Calculated properties

IrSn2 (space group Fm-3m) by r²SCAN -> compression modulus 129 GPa
hexagonal close-packed Re by PET-OMAD-S (machine-learned potential) -> compression modulus 331 GPa [experiment: bulk modulus = 372 GPa (298 K, isothermal)]
LiCaAs (space group Pnma) by r²SCAN -> compression modulus 46 GPa
Ba1 I1 Sb1 Se2 (space group Pnma) by r2SCAN+rVV10 -> compression modulus 30 GPa
As2 C1 Ca1 (space group R-3m) by PET-OMat-S (machine-learned potential) -> compression modulus 26 GPa
LuCu2Si2 (space group I4/mmm) by GGA-PBEsol -> compression modulus 131 GPa
Ba1 K1 Sb1 (space group P63/mmc) by r2SCAN+rVV10 -> compression modulus 26 GPa
C1 Nb1 V1 (space group P3m1) by r²SCAN -> compression modulus 231 GPa
Lu1 Mg1 (space group R-3m) by GGA-PBEsol -> compression modulus 48 GPa
Ce3 O8 Zr1 (space group P4/mmm) by r²SCAN -> compression modulus 206 GPa
C3 Hf1 Mo1 W1 (space group P3m1) by GGA-PBEsol -> compression modulus 330 GPa
VPd3 (space group Pm-3m) by r²SCAN -> compression modulus 179 GPa [experiment: VPd3 (I4/mmm): bulk modulus = 180.3 GPa (ultrasonic sound velocities at 10 MHz)]
epsilon-TaN (space group P-62m) by r²SCAN -> compression modulus 327 GPa [experiment: bulk modulus = 288 GPa (powder, synchrotron X-ray diffraction in a diamond anvil cell)]
Al1 N1 Ti3 (space group Cmcm) by r²SCAN -> compression modulus 156 GPa
Li2 O5 Si1 Ti1 (space group P-1) by r²SCAN -> compression modulus 72 GPa
ordered Hf0.75Zr0.25SnS4 (space group P2/m) by PET-MAD-S 1.6+D3(BJ) (machine-learned potential) -> compression modulus 45 GPa
B2 Nd1 S1 Zr1 (space group P3m1) by GGA-PBE -> compression modulus 142 GPa
In1 N3 Y2 (space group P-3m1) by PET-OMat-S (machine-learned potential) -> compression modulus 152 GPa
ordered Hf0.5Zr0.5TiN (space group Amm2) by GGA-PBEsol -> compression modulus 206 GPa
B3 Na1 O5 (space group P21) by r2SCAN+rVV10 -> compression modulus 93 GPa
chalcopyrite AgInTe2 by r2SCAN+rVV10 -> compression modulus 45 GPa [experiment: bulk modulus = 29.6 GPa (chalcopyrite)]
L12 Ni3Ge by PET-OMAD-S (machine-learned potential) -> compression modulus 208 GPa
bcc Na, under 2 GPa by LDA -> compression modulus 17 GPa [experiment: Na (Im-3m) at ambient pressure: bulk modulus = 6.8 GPa (isothermal)]
N1 Na4 O4 Re1 (space group I4) by r²SCAN -> compression modulus 48 GPa